Computed values

LaNiAuGe2 in I-4m2, no. 119 | r²SCAN | lightness in the CIE L*a*b* color space 74 | a* value -4 | CIELAB b* 1 | C*ab 4
PtAgSb6 in C2/m, no. 12 | r2SCAN+rVV10 | Pt 5d partial density of states at the Fermi level per eV per Pt atom 0.33 | Ag 4d partial density of states at the Fermi level per eV per Ag atom 0.16 | Sb 5s partial density of states at the Fermi level per eV per Sb atom 0.067 | Sb 5p partial density of states at the Fermi level per eV per Sb atom 0.39
MgBeO2 in Pna2_1, no. 33, vacancy on the magnesium sublattice, growth conditions giving the lowest defect formation energy | r2SCAN with HSE06 band edges | defect formation energy at the valence band maximum (q = +3) 1.61 eV | defect formation energy at the valence band maximum (q = +2) 1.75 eV | defect formation energy at the valence band maximum (q = +1) 2.58 eV | defect formation energy at the valence band maximum (q = -1) 4.48 eV | defect formation energy at the valence band maximum (q = -2) 7.46 eV
wurtzite AlN in P63mc | HSE | highest zone-centre vibrational wavenumber from HSE06, excluding the LO shift 745 cm⁻¹ | HSE06 differential Raman cross section per unit volume of the most intense peak above 50 cm⁻¹ 39.3 10⁻⁹ per cm and steradian | HSE06 differential Raman cross section per unit volume summed over all non-LO lines above 50 cm⁻¹ 84.2 10⁻⁹ per cm and steradian | fraction of the total integrated Raman intensity in the strongest peak (HSE06) 47 % [expt.: AlN (F-43m): highest zone-centre phonon 646 cm⁻¹ (film, infrared spectroscopic ellipsometry)]